cubic YRhZn$_{4}$ [F-43m], hafnium atom occupying an yttrium lattice site, 1 out of 4 / r2SCAN / lattice parameter along the a axis 7.157 Å / average distance from the dopant site to its 16 nearest neighbors 2.927 Å / volume change per atom -0.992 %
orthorhombic ScInSn [Cmcm] / r2SCAN / formation energy per atom -0.48 eV per atom
rhombohedral tantalum diselenide [R-3m] / r2SCAN / second-highest principal plasma energy divided by the highest 1 / solar-weighted absorptance of a planar surface 54 % / visible light transmittance of a film 10 nm thick 71 % / −ε′/ε″ (633 nm) 0.14 / reflectivity at 633 nm 49 % / absolute reflectance anisotropy between polarizations at 633 nm 36 points
tetragonal LiGaPo$_{2}$ [I-42d] / HSE06 / computed band gap E$_{g}$ 1.39 eV
orthorhombic Zr$_{2}$VAlN$_{2}$ [Imm2] / PBEsol / lowest zone-center optical phonon frequency (negative if imaginary) -58.19 cm^-1
tetragonal ordered CaMgGe$_{0.5}$Si$_{0.5}$ [P4mm], for T = 300 K / r2SCAN / median phonon MFP for thermal transport 26 nm / median group velocity of heat-carrying phonons 3.2 km/s / median τ$_{ph}$ (heat carriers) 7.6 ps
monoclinic EuAmZrVO$_{6}$ [Cm] / r2SCAN+U / NN V–O separation 2.01 Å / NN Zr–O separation 2.08 Å / NN Am–O separation 2.41 Å / NN Eu–O separation 2.41 Å
tetragonal sodium tantalate / r2SCAN / m$_{h}$ (∥ ab) 2.8 m₀ / m$_{h}$* (∥ c) 1.1 m₀
trigonal cesium hexachlorouranate(IV) [P-3m1] / r2SCAN+U (remark: without LO-TO splitting) / highest phonon wavenumber at q = 0 (without LO–TO splitting) 301 cm^-1; vs expt.: highest zone-centre phonon = 311 cm⁻¹ (single crystal, Raman)
cubic Ba$_{6}$Ge$_{2}$NF [Fm-3m] / r2SCAN+rVV10 (remark: metallic, and in good metals electrons carry most of the heat) / K/G 1.49 / compressional wave velocity 3.70 km/s / shear-wave speed c$_{s}$ 2.20 km/s / Debye sound velocity v$_{D}$ 2.44 km/s / θ$_{D}$ 230 K / minimum phonon thermal conductivity 0.45 W/m·K
V4GaC2 [Cmcm] / r2SCAN / hydrostatic bulk modulus 216 GPa
InAl4As4Sb [I-4m2], at 2 GPa / r2SCAN / lattice parameter along the a axis 4.106 Å / c 29.04 Å / ρ 4.370 g/cm³ / mean nearest-neighbour distance 2.486 Å / d$_{min}$(In–first shell) 2.598 Å / distance from In to its farthest first-shell neighbor 2.598 Å